RbNaGd2O4 (Cmcm); PBE; largest atomic moment: 6.77 μB; magnetisation: 0.00 T; lead of parallel spins over the best other order: -5.9 meV per magnetic atom
NaLiBeF₄ (R3̄); r2SCAN; density: 2.35 g/cm³; energy above competing phases: 25 meV/atom; cohesive energy: 4.69 eV/atom
CsYS₂ (R3̄m); r2SCAN; magnetic moment: 0.00 μB per atom
Pt₄Se₃Cl₂ (I4̄m2); r²SCAN+rVV10; volume: 21.8 Å³ per atom
CaTiN₂ (Pmmn); HSE06; theoretical least direct gap: 1.92 eV; density: 3.61 g/cm³
indium(III) nitride, +4.5% equibiaxial strain in (0001); PBEsol; strain normal to the (0001) plane: -3.861 %
rock-salt ScSb (Fm-3m), at 3 GPa; LDA; volume: 22.7 Å³ per atom; vs measured: ScSb (Fm-3m) at ambient pressure: volume 25.05 Å³/atom (diffraction)
ordered Hf₀.₂₅Ti₀.₂₅Zr₀.₅N (P6̄m2), superlattice, 2/2 stacking; PET-OMAD-S (machine-learned potential); volume: 11.0 Å³ per atom
UScB4 (P6/mmm); r2SCAN; largest atomic moment: 1.04 μB; magnetisation: 0.23 T; size of the spin polarisation at Fermi level: 32 %; lead of parallel spins over the best other order: 4 meV per magnetic atom
Mo2PtCu (P4mm); SCAN; density of states within about 0.2 eV of the Fermi level: 0.630 states/eV per atom; mean Fermi velocity: 3.169 10⁵ m/s
cubic boron arsenide (F4̄3m), +1.5% [111] uniaxial strain; PBEsol; lattice constant a: 4.788 Å; density: 5.189 g/cm³; mean distance to the nearest neighbour: 2.068 Å; shortest distance from B to its first shell of neighbours: 2.068 Å; longest distance from B to its first shell of neighbours: 2.088 Å; mean transverse strain: -0.145 %; vs measured: unstrained BAs (F-43m): a = 4.777 Å, density 5.22 g/cm³
Zr₂TaC₃ (C2/m); PBE; formation energy: -0.81 eV per atom
BeNiCl (P4/nmm); r²SCAN+rVV10; density: 3.29 g/cm³; cohesive energy: 3.67 eV/atom; states at Fermi level: 0.423 per eV per atom
Sm₂MnReO₆ (P2₁/c); HSE06; formation energy: -2.64 eV per atom
Nb3B2 (P4/mbm); r2SCAN; density: 7.86 g/cm³; energy above competing phases: -32 meV/atom; cohesive energy: 7.05 eV/atom; states at Fermi level: 0.27 per eV per atom; vs measured: density 8 g/cm³ (X-ray)
barium monosilicide (Cmcm); HSE06; theoretical band gap: 0.00 eV